Calculated properties

[r²SCAN+rVV10] NiP2Se7 (space group C2, monoclinic): calculated smallest direct gap = 0.59 eV
[r²SCAN with HSE06 band edges] anticotunnite Li2O, S incorporated on the O sublattice (remark: further charges may be stable): E(+1/0) - E_VBM = 1.12 eV, donor ionization energy (+1/0) = 6.37 eV, acceptor ionization energy (0/-1) = 7.12 eV, E(-1/-2) - E_VBM = 7.31 eV
[r²SCAN+rVV10] La3Sb2Te (space group P-3m1): volume-specific absorption cross-section σ_abs/V of a small sphere in H₂O (400–700 nm) = 11 μm²/μm³, volume-specific absorption cross-section σ_abs/V of a small sphere in H₂O (700–1350 nm) = 6.2 μm²/μm³
[r²SCAN+rVV10] FeNb2S4 (space group P-3m1): net spin moment = 0.00 μ_B/atom
[DFT-r2SCAN] Ba2PtAu6Zn (space group C2/m): formation enthalpy = -0.55 eV/atom
[r²SCAN+U] ilinskite (NaCu5O2(SeO3)2Cl3): energy above the convex hull = 10 meV atom⁻¹, density ρ = 4.05 g/cm³
[PET-OMat-S (machine-learned potential)] V6ZnSb (space group Pm-3, cubic): lowest zone-center optical phonon frequency (negative if imaginary) = 90.24 1/cm
[PET-OMat-S (machine-learned potential)] Sn3Pb3Si2 (space group P3m1, trigonal), +1% (0001) biaxial strain: energy difference ΔE with respect to the unstrained lattice = 1.340 meV atom⁻¹, average in-plane stress (tensile positive) = 0.638 GPa
[DFT-r2SCAN] Cr2Ni5Ir2 (space group P-1, triclinic): average Bader charge of Cr = 0.88 e, average Bader charge of Ni = -0.06 e, average Bader charge of Ir = -0.73 e
[DFT-r2SCAN] Sr7Nb6O21 (space group R-3, rhombohedral): Re εr at 633 nm wavelength = 2.8, dielectric loss factor ε″ at 633 nm wavelength = 0.11
[r²SCAN+U] RbBaVF6 (space group P3m1, trigonal): principal EFG component Vzz at the Rb site = -0.81 ×10²¹ V/m², EFG asymmetry (Rb) = 0.00, Rb quadrupolar coupling magnitude = 2.62 MHz, highest ν_NQR(Rb) = 1.31 MHz, principal EFG component Vzz at the Ba site = -3.53 ×10²¹ V/m², EFG asymmetry (Ba) = 0.00
[DFT-r2SCAN] Ag7Al3 (space group C2/m, monoclinic): density ρ = 8.40 g/cm³, signed distance to the hull of all other phases (positive above) = 29 meV atom⁻¹, cohesive energy = 3.12 eV/atom, N(EF) = 0.258 per eV per atom
[DFT-r2SCAN] NbNi4Zn (space group F-43m, cubic): modulus of rigidity (G) = 92 GPa, Young's modulus E = 241 GPa
[r²SCAN+rVV10] La5PtTe4 (space group I4/mmm, tetragonal): mean interband ε″ (800–2500 nm) = 18
[DFT-r2SCAN] Sr2PbTiO6 (space group P21/c, monoclinic): electron effective mass me* at 6° from the (001) normal = 0.46 m₀, electron effective mass me* along the b direction = 0.50 m₀, electron mass 6° off the a-axis = 0.53 m₀
[DFT-r2SCAN] RbTl2TaSe4 (space group I-42m, tetragonal): calculated Eg^dir = 2.676 eV
[r²SCAN with HSE06's shift] melt-quenched amorphous Ge8Si37Se55 (at.%) (remark: a learned potential made the glass; this method failed a lab check: Tauc gap, between like materials): calculated optical gap E_opt from Tauc extrapolation = 1.872 eV
[r²SCAN with HSE06 band edges] AgCuGeSe3 (space group Cc, monoclinic), Al incorporated on the Ge sublattice, growth conditions most conducive to defect formation: formation energy at the VBM for charge state 0 = 0.60 eV, formation energy at the VBM for charge state -1 = 0.76 eV
[DFT-r2SCAN] KAuO2 (space group Cmcm, orthorhombic), -0.75% (001) biaxial strain: lattice parameter a = 4.200 Å, lattice constant b = 11.90 Å, c = 6.022 Å, density ρ = 5.915 g/cm³, average nearest-neighbor distance = 2.166 Å, minimum distance from O to its nearest neighbors = 2.005 Å; vs experimental value: unstrained KAuO2 (Pmmm): density 7.06 g/cm³ (X-ray powder diffraction)
[r²SCAN + SOC] Sr4As2O (space group I4/mmm, tetragonal), n-type carriers: peak τ-scaled power factor σS²/τ at 300 K = 2.7 ×10¹⁰ W/(m K² s), peak τ-scaled power factor σS²/τ at 600 K = 7.2 ×10¹⁰ W/(m K² s), peak τ-scaled power factor σS²/τ at 900 K = 13 ×10¹⁰ W/(m K² s)
[RS-DDH] InS (space group Pnnm, orthorhombic), +0.5% (100) biaxial strain: calculated Eg^dir = 2.439 eV; vs experimental value: unstrained InS (orthorhombic, Pnnm): smallest direct gap 2.58 eV (single crystal, 10 K, optical absorption)
[DFT-HSE06] MgZn7S2O6 (space group P3m1): calculated energy gap = 2.79 eV
[r²SCAN+rVV10 with HSE06 band edges] CdS (space group P63mc, hexagonal), interstitial S: zero-phonon line energy E_ZPL for capture of an electron by the defect with charge +1 = 1.64 eV, relaxation energy for electron capture in charge state +1 = 0.45 eV, mean phonon energy of the q → q − 1 electron-capture transition with q = +1 = 33 meV, lower limit on the Huang–Rhys factor for electron capture by a center of charge +1 = 13.6, classical ΔEb for nonradiative electron capture at charge +1 = 0.78 eV, emission peak energy for radiative electron capture in charge state +1 = 1.19 eV
[DFT-r2SCAN] PtCu4Zn4 (space group I4/mmm, tetragonal): modulus of rigidity (G) = 41.8 GPa, Young's modulus E = 115 GPa, Poisson ratio = 0.37, density ρ = 10.2 g/cm³, bulk modulus (K) = 148 GPa, elastic anisotropy index Aᵁ = 3.0